Simulation summary

At the HLE17 level, the (110) surface of Ra2Si (Fm-3m) (11.4 Å film) shows a surface electron affinity of 2.47 eV.

At the r²SCAN+rVV10 level, Pb₂CsF₅ (I4/mmm, No. 139) shows an exfoliation energy of 25.5 meV/Å², an exfoliation energy of 70 meV/atom and a layer ionisation energy of 5.49 eV.

According to r²SCAN+rVV10, Fr2NaGdI6 (Fm-3m) has an effective density of valence states at 300 K of 2.9e+20 per cm³, a distance to the next valence band of its spin of 0.00 eV and a distance to the valence top of the other spin of 0.01 eV.

According to PET-MAD-S 1.6 (machine-learned potential), trirutile-type lithium hexafluorotitanate (biaxial ε∥ = +0.8%, (100) plane) has an energy relative to the unstrained cell of 0.434 meV/atom and a mean in-plane stress, positive in tension of 0.822 GPa.

According to r²SCAN + spin-orbit coupling, electrons in Au₂ZnF₈ (P2₁/c, No. 14) has a Seebeck coefficient at 600 K (doping 1e+18 per cm³) of -746 μV/K, a Seebeck coefficient at 600 K (doping 1e+19 per cm³) of -547 μV/K, a Seebeck coefficient at 600 K (doping 1e+20 per cm³) of -350 μV/K and a Seebeck coefficient at 600 K (doping 1e+21 per cm³) of -156 μV/K.

According to r²SCAN+rVV10, PbSbSe₂F (P4/nmm, No. 129) has a distance to the next valence band of 0.04 eV.

At the PBEsol level, TiNi2Al (Fm-3m) shows a density of states within about 0.2 eV of the Fermi level of 0.855 states/eV per atom and a mean Fermi velocity of 2.895 10⁵ m/s.

At the r2SCAN level, SrAg2GeS3Se (P21) shows a volume of 23.4 Å³/atom.

According to r2SCAN, a ZnCa₂NAs(100) slab (P2₁/m, No. 11) (film thickness 12.7 Å) has a computed smallest direct gap of 0.848 eV.

According to TM, a Pt₂GeSi₂(010) slab (P2₁/m, No. 11) (film thickness 7.2 Å) (remark: doubtful: it includes the strain energy of another functional's geometry) has a surface energy of 1.63 J/m2.

At the r²SCAN + spin-orbit coupling level, holes in GaCu₂BSe₄ (I4̄, No. 82) shows a highest power factor over relaxation time (300 K) of 14 ×10¹⁰ W/(m K² s), a highest power factor over relaxation time (600 K) of 41 ×10¹⁰ W/(m K² s) and a highest power factor over relaxation time (900 K) of 60 ×10¹⁰ W/(m K² s).

At the r²SCAN+rVV10 level, VSe₅ (Cmcm, No. 63) (temp. 600 K) (remark: metallic, and in good metals electrons carry most of the heat; the lattice part leaves out scattering by electrons, so may be too high) shows a lattice thermal conductivity (a) of 4.1 W/(m K), a lattice thermal conductivity (b) of 0.55 W/(m K) and a lattice thermal conductivity (c) of 1.9 W/(m K).

According to r²SCAN+U, MoLi₅O₅ (C2/m, No. 12) has a field gradient Vzz (Mo) of -4.96 ×10²¹ V/m², a field gradient's asymmetry (Mo) of 0.03, a quadrupole coupling size (Mo) of 2.64 MHz and a highest NQR line (Mo) of 0.791 MHz.

At the GLLB-SC level, TlHF₂ (R3̄m, No. 166) shows a mean electron mass of 0.69 m_e.

At the r2SCAN level, MoTiN₂ (Pmmn, No. 59) shows a volume of 9.7 Å³/atom.

At the r²SCAN+rVV10 level, Ra₂PoBr₂ (P3̄m1, No. 164) shows an energy of formation of -2.18 eV/atom.

At the r2SCAN level, AlPt₂ScBa (I4̄m2, No. 119) shows a mean Bader basin volume (Ba) of 25.0 Å³, a mean Bader basin volume (Sc) of 11.4 Å³, a mean Bader basin volume (Pt) of 33.0 Å³ and a mean Bader basin volume (Al) of 10.2 Å³.

According to r²SCAN+rVV10, non-crystalline Te₀.₅Ga₀.₃Ge₀.₁₄As₀.₀₆ (remark: a learned potential made the glass) has an electronic dielectric constant of 13.6 and a static dielectric constant of 20.3.

According to r²SCAN+rVV10, Au (111) on a LaAlO₃ (112̄0) (rhombohedral perovskite type) substrate (remark: this method failed a lab check: a work of adhesion's change between two substrates) has a work of separation of 0.79 J/m², a work of adhesion (at most twice the metal's surface energy) of 0.79 J/m² and a contact angle of 111 degrees.

At the r²SCAN+rVV10 level, amorphous Si72Ca17Mg11 oxynitride with 59% N (remark: a learned potential made the glass) shows a mean Born charge (Ca) of 2.42 e, a mean Born charge (Mg) of 2.09 e, a mean Born charge (N) of -2.30 e, a mean Born charge (O) of -1.97 e and a mean Born charge (Si) of 3.09 e.

According to r²SCAN+rVV10, the AlInAs₂ (112) [P4̄m2] [zincblende (110)]/BaSrTi₂O₆ (100) [I4mm] [perovskite (110)] interface has a work of separation of 1.29 J/m², a shortest distance across of 1.80 Å and an interface dipole of 1.27 eV.

In experiments on Ag2MoO4 (Fd-3m), the optical gap is 3.38 eV (the highest of five samples, the lowest being 3.30 eV, at an unstated temperature, by diffuse reflectance, on a powder). At the HSE06 level, Ag₂MoO₄ (silver(I) molybdate) (Fddd, No. 70) shows a computed least direct gap of 2.85 eV and a computed band gap with spin-orbit coupling of 2.82 eV.

At the r2SCAN level, an InAu₃Ca₃(101) slab (Pnma, No. 62) (outermost layer Ca, subsurface Au₂In) shows a work function of 3.10 eV.

Experimentally, C6H6Au2N4Sn (C2/c) has a volume of 16.35 Å³/atom (295 K, diffraction). According to r²SCAN+rVV10, C₆H₆Au₂N₄Sn (C2/c, No. 15) has a volume of 15.2 Å³/atom.